Simulation summary

With r²SCAN+rVV10, we obtain for ZnCdGeSe₄ (I-4, no. 82) a mean atomic volume of 25.1 A^3/atom.
Calculations on Y2Co2Sn (C2/c) with r²SCAN yield a 4d-projected electron count per Y site in the occupied bands of 2.2, an occupied Y 4d band center relative to the Fermi level of -1.93 eV, a 3d-projected electron count per Co site in the occupied bands of 7.9, an occupied Co 3d band center relative to the Fermi level of -1.94 eV, a 5s-projected electron count per Sn site in the occupied bands of 1.4 and an occupied Sn 5s band center relative to the Fermi level of -7.90 eV.
Calculations on amorphous La₀.₈₉Mg₀.₁₁O₁.₄₄₅ with r²SCAN+rVV10 (remark: a learned potential made the glass) yield a mass density ρm of 6.071 g/cm³, a Young modulus of 79.735 GPa, a ⟨CN_cation⟩ of 6.119, a bond length averaged over all bonds of 2.420 Å and an E_form of -3.554 eV per atom.
With r²SCAN, we obtain for a self-trapped hole in monoclinic BiBa₂SbO₆ (remark: no self-trapped carrier was found) a self-trapping energy EST of 0.00 eV.
Calculations on VSnO₄ (I4₁md, no. 109) with HSE yield a calculated minimum direct band gap of 2.76 eV and a calculated band gap including spin-orbit coupling of 2.76 eV.
With the Boltzmann equation for a metal (r²SCAN, scaled by Ziman's formula, with PBEsol's spin-orbit correction), we obtain for Bi₃Sc₄Se (Cmmm, no. 65) a Ziman resistivity ρe-ph at T = 77 K (r²SCAN plus SOC correction, if any) of 5.70 μΩ cm.
With r²SCAN+rVV10, we obtain for NiSe₂Cl (C2/m, no. 12) a heat of formation of -0.45 eV per atom.
Calculations on a pair made of calcium at the yttrium position and an oxygen vacancy (CaY–VO) in C-type Y₂O₃ with HSE (remark: shallow levels aren't counted) yield a max. stable charge state of 1 e and a most negative thermodynamically stable charge state of -1 e.
Calculations on the CuAl₂(110) (I4/mcm)/ZnSnF₆(01-12) (R-3) interface with r²SCAN+rVV10 (remark: this method failed a lab check: work of separation) yield a work of interfacial separation of 0.95 J m-2.
With r²SCAN+rVV10, we obtain for AuBiSeS (R3m, no. 160) a heat of formation of -0.18 eV per atom.
With r²SCAN, we obtain for the (110) surface of Gd3SiO5N (Cmc21) a surface ionization potential of 4.36 eV.
Calculations on GaNb₅P₂ (I4/mcm, no. 140) with r²SCAN yield an ωp of 3.95 eV, an rms Fermi velocity ⟨v_F²⟩^(1/2) of 4.47 ×10⁵ m/s, a resistivity–mean free path product (ρλ) of 15.1 ×10⁻¹⁶ Ω m², a min. plasma freq. of 3.86 eV, a ħω_p (max) of 4.14 eV and an electrical resistivity times electron mean free path (ρ·λ) for transport along the best axis of 14.0 ×10⁻¹⁶ Ω m².
Calculations on ScKP₂O₇ (P2₁/c, no. 14) with r²SCAN yield a mean atomic volume of 14.2 A^3/atom. Experiment gives it a volume of 14.15 Å³/atom (293 K, diffraction).
With r²SCAN, we obtain for AgFe (P4/mmm, no. 123) a net magnetic moment μ of 1.52 μ_B/atom.
With r²SCAN+SOC, we obtain for ThOBr (R-3m, no. 166) a valence-band spin splitting of 0.00 meV, a valence-band spin-splitting coefficient α of 0.00 eV Å, a CB spin splitting of 0.00 meV and a linear spin-splitting coefficient of the conduction band of 0.00 eV Å.
Calculations on Mg3Se2S (Cc) (at 300 K) with r²SCAN+rVV10 yield a lattice thermal conductivity along the a axis within a single 100 nm grain of 6.1 W/m·K, a single-grain lattice thermal conductivity κl (b axis, 100 nm grain) of 5.3 W/m·K and an intragrain lattice thermal conductivity along c for a grain size of 100 nm of 6.3 W/m·K.